Formula & Space group & System & Functional & Remark & Result & expt. \\
\hline
Fr₂NaRuF₆ & Fm3̄m & - & r²SCAN & - & hull distance 10 meV/atom; mass density 6.46 g/cc; SOC-corrected formation energy -2.599 eV per atom & - \\
La(0001) [P6₃/mmc]/BN(0001) [P6₃/mmc] interface & - & - & r2SCAN+rVV10 with HSE06 band edges & this method failed a lab check: a barrier's change between two metals on one substrate & n-type Schottky barrier 1.34 eV; p-type Schottky barrier 4.18 eV & - \\
La₆CrO₁₂ & R3̄ & positive charge carriers (holes) & r2SCAN with spin–orbit coupling & The undoped crystal's own electrons and holes change the coefficient by 10 μV/K or more up to 10¹⁹ per cm³ at 900 K, and the second set's often at heavier doping and lower temperature too. Those values hang on the gap, and on giving electrons and holes the same relaxation time. r2SCAN usually makes a gap too narrow. HSE06 gives these bands a gap of 2.03 eV; The holes are so heavy that they may hop rather than move in bands, which the calculation assumes & peak thermoelectric power factor per relaxation time at room temperature 13 ×10¹⁰ W/(m K² s); peak thermoelectric power factor per relaxation time at 600 K 14 ×10¹⁰ W/(m K² s); peak thermoelectric power factor per relaxation time at 900 K 14 ×10¹⁰ W/(m K² s) & - \\
SrC8 & Fddd & - & r²SCAN & - & PDOS(E_F) of strontium 4d orbitals per eV per atom of Sr 0.31; PDOS(E_F) of carbon 2p orbitals per eV per atom of C 0.15 & - \\
indium niobate & P2/c & pressure: 2 GPa & r²SCAN & - & lowest zone-center optical phonon frequency (negative if imaginary) 121.2 cm⁻¹ & - \\
TiPt3Cu2 & Cmmm & - & r²SCAN & - & 3d-projected electron count per Ti site in the occupied bands 2.8; Ti 3d-band center vs. E_F (occupied states) -3.13 eV; 5d-projected electron count per Pt site in the occupied bands 9.0; Pt 5d-band center vs. E_F (occupied states) -3.75 eV; 3d-projected electron count per Cu site in the occupied bands 9.7; Cu 3d-band center vs. E_F (occupied states) -2.69 eV & - \\
BaRh₂Si₉ & C2/c & substitutional P on the Si site, at (0, 0.75, 0.25) on a 4e lattice site & DD-RSH-CAM & further charges may be stable & (+1/0) level relative to the valence band maximum 0.17 eV; (+1/0) level's depth below the conduction band minimum 0.00 eV & - \\
Rb2NaCeF6 & I4/m & - & HSE06 & - & computed minimum direct band gap 4.06 eV & - \\
CaNi₅ & P6/mmm & - & r²SCAN & - & ρλ along the worst axis 11.8 ×10⁻¹⁶ Ω m²; spin polarisation of the current 17 % & - \\
Sc3Hf3TaN8 & R-3m & - & r²SCAN & - & NN Ta–N separation 2.11 Å; NN Hf–N separation 2.22 Å; NN Sc–N separation 2.25 Å & - \\
NiRh₆Pt₅ & Immm & - & r²SCAN & - & magnetization 0.35 T; spin polarization at the Fermi level 0.0 % & - \\
ThSe & Fm-3m & - & PBEsol & - & V/N 25.3 Å³/atom & volume 25.19 Å³/atom (diffraction) \\
SrMo2Si2C & P4/mmm & - & PBEsol & - & lowest zone-center optical phonon frequency (negative if imaginary) 139.0 cm⁻¹ & - \\
CsGdZnO₃ & Cmcm & - & r²SCAN & without LO-TO splitting & highest-frequency Γ mode without LO–TO splitting 546 cm⁻¹ & - \\
YInS₃ & P2₁/m & - & r2SCAN+rVV10 & - & NN In–S separation 2.40 Å; NN Y–S separation 2.68 Å & - \\
LiPr₂OsO₆ & P2₁/c & - & r²SCAN & - & ΔE_f -2.65 eV per atom & - \\